Computed values

Task: estimate the PBEsol ΔSCF, scaled to measurement result for Sr2AlSi2O6N (P-421m).
Answer: estimated E_abs (Ce³⁺, lowest 4f→5d) 3.74 eV

Q: What does r2SCAN+U give for Pu3TlK4O12 (I4/m, #87)?
A: The average Bader volume per K atom is 19.1 Å3, the average Bader volume per Tl atom is 23.9 Å3, the average Bader volume per Pu atom is 13.9 Å3 and the average Bader volume per O atom is 15.4 Å3.

Task: estimate the DFT-HSE06 result for GaCdAgTe3 (Cc, #9).
Answer: calculated smallest direct gap 1.05 eV

Q: What does r2SCAN+rVV10 give for the DyH2 (111)/hexagonal GaN (0001)A interface (remark: this method failed a lab check: work of separation)?
A: The W_sep is 2.76 J/m².

Q: What does DFT (LDA) give for a (110)-oriented surface of ordered SnS0.2Se0.8 (C2/m, #12) (film thickness 7.9 Å) (remark: doubtful: it includes the strain energy of another functional's geometry)?
A: The surface energy per unit area is 0.57 J/m².

Task: estimate the r2SCAN+U result for braunite Mn7SiO12.
Answer: vibrational free energy F_vib at T = 50 K 72 meV/atom, vibrational free energy F_vib at T = 100 K 71 meV/atom, vibrational free energy F_vib at T = 200 K 64 meV/atom, vibrational free energy F_vib at T = 298 K 50 meV/atom, vibrational free energy F_vib at T = 600 K -28 meV/atom and vibrational free energy F_vib at T = 1000 K -187 meV/atom

Task: estimate the r2SCAN+rVV10 result for the cubic ZnS (110)/Cs2PtC2 (10-10) interface.
Answer: W_sep 0.220 J/m², shortest nearest-neighbour distance across the interface 3.57 Å and interface dipole potential 1.03 eV

Task: estimate the DFT-r2SCAN result for OsCoCsP2 (I-4m2, #119).
Answer: Co quadrupolar coupling magnitude 11.0 MHz, highest pure quadrupole resonance frequency of cobalt 2.35 MHz, principal EFG component Vzz at the P site -3.24 ×10²¹ V/m² and EFG asymmetry parameter η at the P site 0.87

Task: estimate the DFT-HSE06 result for CdAl2O4 (Imma).
Answer: ΘD (elastic) 638.0 K

Task: estimate the DFT-r2SCAN result for Pd2Fe2ZrHf2As4 (Pm, #6).
Answer: per-atom electron population of the occupied Hf(5d) states 3.1, centre of gravity of the occupied Hf 5d states with respect to the Fermi energy -3.18 eV, per-atom electron population of the occupied Zr(4d) states 3.1, centre of gravity of the occupied Zr 4d states with respect to the Fermi energy -2.96 eV, per-atom electron population of the occupied Fe(3d) states 6.8 and centre of gravity of the occupied Fe 3d states with respect to the Fermi energy -2.74 eV

Q: What does DFT-r2SCAN give for a (100)-oriented surface of Al2Ga2Mn3 (C2/m, #12) (film thickness 8.1 Å)?
A: The net magnetization is 1.33 Bohr magnetons per atom.

Q: What does r2SCAN+rVV10 give for Os(0001) on HfGeO4(001) (scheelite structure) (remark: this method failed a lab check: a work of adhesion's change between two substrates)?
A: The W_sep is 2.07 J/m², the work of adhesion Wad (at most 2γ_metal) is 2.07 J/m² and the wetting angle is 116 deg.

Task: estimate the DFT-r2SCAN result for VWMn2 (P4/mmm).
Answer: L* 75, CIELAB a* (+ red, − green) 1, CIELAB b* (+ yellow, − blue) 0.00 and chroma C* 1

Q: What does DFT-r2SCAN give for Rh3PtZn4 (R-3m)?
A: The shear modulus of elasticity is 83.4 GPa, the Young's modulus is 219 GPa, the transverse contraction ratio is 0.31, the density is 11.8 g/cm³, the bulk modulus B is 198 GPa and the universal elastic anisotropy index is 0.64.

Task: estimate the DFT-r2SCAN result for BaKPO4 (Pnma, #62) (absolute temperature 300 K).
Answer: κL at 100 nm grain size 1.0 W/m·K, lattice contribution to the thermal diffusivity 0.58 mm²/s and heat capacity at constant volume (Cv) 1.96 MJ/(m³ K)

Q: What does DFT-PBEsol give for Ti4AuZn3 (P4/mmm) (remark: without LO-TO splitting)?
A: The highest-frequency Γ mode without LO–TO splitting is 248 cm^-1.

Q: What does HSE06 with spin–orbit coupling give for positive charge carriers (holes) in VHfAgO5 (C2/c, #15) (remark: The holes are so heavy that they may hop rather than move in bands, which the calculation assumes)?
A: The thermoelectric power (TEP) at 300 K with doping of 1e+18 per cubic centimetre is 754 μV K⁻¹, the thermoelectric power (TEP) at 300 K with doping of 1e+19 per cubic centimetre is 556 μV K⁻¹, the thermoelectric power (TEP) at 300 K with doping of 1e+20 per cubic centimetre is 358 μV K⁻¹ and the thermoelectric power (TEP) at 300 K with doping of 1e+21 per cubic centimetre is 160 μV K⁻¹.

Q: What does DFT-HSE06 give for MnB2 (P6/mmm, #191) (ε_[0001] = +2.4%, uniaxial)?
A: The calculated E_gap is 0.00 eV.
Experiment gives unstrained MnB2 (P6/mmm) a band gap of 0 eV (a metal, no gap).

Task: estimate the r2SCAN+rVV10 result for Hf2KS4 (P2/m, #10).
Answer: reflectance at 450 nm 28 %, reflectance at 550 nm 17 %, reflectance at 633 nm 12 % and reflectance at 650 nm 11 %

Q: What does DFT-r2SCAN give for Al2AgMg2 (C2/m, #12)?
A: The elastic stiffness C46 is -4.6 GPa.

Task: estimate the r2SCAN+U result for Pu2MgCuO8 (Cmmm, #65).
Answer: ΔHf -2.34 eV/atom

Task: estimate the DFT-r2SCAN result for SnRuMn6 (Fm-3m, #225) (remark: the magnetic order is undecided).
Answer: net magnetization 0.00 Bohr magnetons per atom

Q: What does r2SCAN with spin–orbit coupling give for NiCo2FeSe6 (R3)?
A: The magnetic anisotropy constant K is 0.64 MJ/m³, the MAE is 0.17 meV per magnetic atom, the anisotropy field Ba is 7.9 T, the hardness parameter κ is 4.38, the theoretical maximum energy product is 8 kJ/m³ and the spin magnetization is 0.20 T.

Task: estimate the DFT-HSE06 result for Cl_Se in BiSe2 (C2/m, #12) (Wyckoff position 4i (0.31, 0, 0.38)).
Answer: ε(+1/0) − Ev 0.79 eV and donor ionization energy (+1/0) 0.00 eV